With MS-PBEl, we obtain for FrRuF6 (R-3) a maximum atom-resolved spin moment of 2.157 Bohr magnetons.
Calculations on WVS2Se2 (P-6m2) with HSEsol yield a maximum atom-resolved spin moment of 1.185 Bohr magnetons.
With DFT (r2SCAN), we obtain for a Ba atom occupying a La lattice site in orthorhombic SrLa2O4 (Cmcm, no. 63) (25% Ba substitution) (remark: doubtful: the cells may differ in a second way, such as a distortion that only some of them made, so their differences needn't come from the stated change) a maximum atom-resolved spin moment of 0.472 Bohr magnetons.
With DFT (r2SCAN), we obtain for trigonal SnNi2S3 (P-3m1, no. 164) (remark: doubtful) a maximum atom-resolved spin moment of 1.262 Bohr magnetons.
Calculations on CuFeO2 (P63/mmc) (spins 90° spiral) with DFT (PBEsol) yield a maximum atom-resolved spin moment of 1.013 Bohr magnetons and a ΔE vs. the FM-start solution of 4.351 meV per Fe atom. In experiments on CuFeO2 (R-3m), the ordered moment is 4.4 μB (for Fe, by neutron diffraction).
With SCAN, we obtain for pyrophanite (manganese titanate) (R-3, no. 148) a maximum atom-resolved spin moment of 4.442 Bohr magnetons. In the lab, MnTiO3 (R-3) shows an ordered moment of 4.6 μB (for Mn, neutron diffraction).
Calculations on CaFeOTe (P21/m) (-1% biaxial strain in the (001) plane) with B3PW91 yield a maximum atom-resolved spin moment of 3.485 Bohr magnetons.
With hybrid DFT (HSE06), we obtain for the cubic Ba2LaRhO6(110) surface (Fm-3m, no. 225) (6.0 Å slab) a maximum atom-resolved spin moment of 0.940 Bohr magnetons.